DFT results

Formula; Space group; System; Method; Remark; Result; experiment
CsMoP2Se7; #5; double counting: following, kelvin: 600; PBEsol+DMFT at 600 K, paramagnetic; -; "PM-phase electronic gap within DMFT 0.9 eV; largest long-lived local moment of the paramagnet along a single axis from dynamical mean-field theory 2.7 Bohr magnetons; maximum root-mean-square z component of the instantaneous local moment in DMFT 2.99 Bohr magnetons"; -
Zn2SeTe; P-4m2; -1.2% biaxial strain in the (001) plane; r2SCAN+D4; -; mean atomic volume 25.0 Å³/atom; -
Sc3Be2Si2As; #166; -; phonons alone in PBEsol, at 300 K; -; electron mean free path at 300 K 10.1 nm; -
CaMg2Bi2; P-3m1; -; WC; -; mean atomic volume 29.8 Å³/atom; volume 29.57 Å³/atom (173 K, diffraction)
ordered Ba0.5Sr0.5ZrO3; #225; pressurized to 8 GPa; DFT-PBEsol; -; computed band-gap energy 3.32 eV; -
AgBiP2S6; #163; -; r2SCAN+rVV10; -; "ρ_calc 4.13 g cm⁻³; signed distance to the hull of all other phases (positive above) 7 meV per atom; cohesive energy per atom 3.47 eV per atom"; -
Mn2FeCl6; P-31m; -; r2SCAN+U; the magnetic order is undecided; "max. atomic moment 4.50 Bohr magnetons; saturation magnetisation μ_0M_s 0.76 T; lowest energy among non-FM spin configurations, referenced to FM 0.0 meV per magnetic atom"; -
ordered AlAs0.5Sb0.5; #115; pressurized to 4 GPa; DFT (LDA); -; electron effective mass 0.16 m₀; -
CrNiB; #62; without spin polarization; DFT (r2SCAN); -; mean atomic volume 8.9 Å³/atom; -
B2NAs; #115; (001)-plane biaxial strain: +2%; DFT-PBEsol; -; "shear modulus (VRH average) 160.4 GPa; E_Hill 372.2 GPa; elastic modulus C11 388.8 GPa; elastic modulus C12 41.47 GPa; elastic modulus C13 96.50 GPa; elastic modulus C33 402.7 GPa"; -
NaSn2As2; #166; -; r2SCAN+rVV10; -; "ρ_calc 5.35 g cm⁻³; signed distance to the hull of all other phases (positive above) -24 meV per atom; cohesive energy per atom 3.16 eV per atom; density of states at the Fermi level 0.30 per eV per atom"; -
TiNbMoRh; #216; -; DFT-PBEsol; -; "minimum optical phonon frequency ω_min at the Γ point (imaginary modes negative) 195.2 cm⁻¹; electron-phonon coupling constant λ 0.288; electron mean free path at 300 K 10.73 nm"; -
cubic Li2S; -; uniaxial strain ε = -1% along [111]; DFT (r2SCAN); -; computed E_g^dir 5.002 eV; -
LaRu3Ga2; #191; without spin polarization; DFT (r2SCAN); -; "ρ_calc 9.19 g cm⁻³; cohesive energy per atom 5.09 eV per atom; density of states at the Fermi level 1.28 per eV per atom"; -
NaAlSiO4; #82; -; hybrid DFT (HSE06); -; "computed smallest direct band-gap energy E_g,dir 6.71 eV; ρ_calc 2.51 g cm⁻³; signed distance to the hull of all other phases (positive above) 7 meV per atom"; NaAlSiO4 (nepheline, hexagonal, P63): density 2.623 g/cm³ (298 K)
NaMgF3; #127; -; DFT (r2SCAN); -; net magnetization 0.00 μ_B/atom; -
VWGe2Si2; #65; -; DFT-PBE; -; minimum optical phonon frequency ω_min at the Γ point (imaginary modes negative) 127.1 cm⁻¹; -
ordered K0.5Na0.5BS2; #2; -; r2SCAN+rVV10; -; net magnetization 0.00 μ_B/atom; -
CoCuGa2; #225; lattice fixed to that of CoCuAl2; DFT-PBEsol; without LO-TO splitting; top zone-centre optical mode 210 cm⁻¹; -
InTe; -; sheet, two layers, turned 180°, Te over In; DFT (r2SCAN); doubtful: it includes the strain energy of another functional's geometry; interlayer binding energy of the bilayer 0.023 J m⁻²; -
WRuSi; #216; -; DFT (LDA); -; B_0 252 GPa; -
rock-salt SrS; Fm-3m; +2.4% uniaxial strain along [111]; optB88-vdW; -; electron effective mass 0.46 m₀; -
MoRe3Al2B4; #38; -; DFT (r2SCAN); -; mean atomic volume 10.7 Å³/atom; -
Pb4PtZr3O12; #161; point defect Tl(Pb); the study of a defect (r2SCAN, against HSE06's band edges); -; "E_form (mid-gap Fermi level, growth conditions favoring the defect) 0.52 eV; classical capture barrier 0.11 eV"; -